Crystal & Space group & System & Theory & Remark & Result & measured \\
\hline
AgCsTe & P6$_{3}$/mmc & - & DFT (r2SCAN) & - & computed bandgap 0.97 eV & - \\
Zr2N2S & P-3m1 & +2% biaxial strain in the (0001) plane & hybrid DFT (HSE06) & - & computed bandgap 1.52 eV & Zr2N2S (P63/mmc): optical gap 2.9 eV (film, nanostructure, 99 nm, ellipsometry) \\
Ti3Fe2Os2Si & R-3m & - & DFT (r2SCAN) & - & volume per atom 13.1 Å^3/atom & - \\
Ru4AlSi3 & Im-3m & - & DFT (PBEsol) & doubtful: the cell and its end members may not have kept one structure & enthalpy of mixing ΔH$_{mix}$ from the Pm-3m end members RuAl and RuSi -42.66 meV/atom & - \\
1T-SnSe2 & P-3m1 & - & PBE+D3(BJ) & - & mass per unit volume 6.003 g/cc; nearest-neighbor distance averaged over all atoms 2.733 angstrom; length of lattice vector a 3.846 angstrom; unit-cell parameter c 5.974 angstrom; average nearest-neighbor distance at the 3-coordinate Se site 2.733 angstrom & density 6.01 g/cm³ (trigonal), a = 3.807, c = 6.128 Å (diffraction) \\
AlCo$_{2}$Mo & P4/mmm & - & DFT (PBEsol) & - & Debye characteristic temperature from elastic data 599.5 K & - \\
NiAs-type PtSb & P6$_{3}$/mmc & wavelength: 633, thickness: 10 & r²SCAN+rVV10 & - & C* value in CIELAB colour space 5; solar absorption efficiency of a flat surface 29 %; light transmittance τ$_{v}$ of a layer of thickness 10 nm under daylight illumination 24 %; spectral bandwidth of optical hyperbolicity 0.00 eV; absolute reflectance anisotropy between polarizations at 633 nm 12 points & - \\
GeMn$_{3}$N & I4/mcm & - & DFT (r2SCAN) & - & magnetization M 0.65 μ_B/atom & saturation moment per atom 0.158 μB (T4 tetragonal, approximate, extrapolated to 0 K and infinite field) \\
Pb2CdS3 & P-3m1 & - & DFT-LDA & doubtful & static k value 71.5 & - \\
Hg$_{3}$S$_{6}$Sb$_{2}$ & C2/m & - & r²SCAN+rVV10 & - & magnetization M 0.00 μ_B/atom & - \\
In$_{2}$PSb & P-4m2 & - & DFT (PBEsol) & without LO-TO splitting & highest-frequency Γ mode without LO–TO splitting 276 1/cm & - \\
LiMgAgZn & F-43m & - & DFT (r2SCAN) & - & intrinsic resistivity at 300 K 5.9 uOhm cm & - \\
Al$_{3}$AsO$_{6}$ & P-3 & - & r²SCAN+D4 & without LO-TO splitting & highest-frequency Γ mode without LO–TO splitting 864 1/cm & - \\
thorium monoantimonide & Fm-3m & (100) surface & DFT (r2SCAN) & - & electron work function 3.42 eV & - \\
LiNSr & P4$_{2}$/mmc & - & r²SCAN+rVV10 & - & hole effective mass in the heaviest direction 2.82 m0; separation ΔE between the top valence band and the next lower band at the hole band edge 0.39 eV; minimum interband spacing to the next-higher band over near-edge electron states 1.53 eV; smallest energy separation to the next band among states near the valence band maximum 0.30 eV; average effective mass of the heavier carrier 1.61 m0; contrast in directionality between electrons and holes 2.1 & - \\
TlLuF6 & R-3 & - & hybrid DFT (HSE06) & - & computed bandgap 5.79 eV & - \\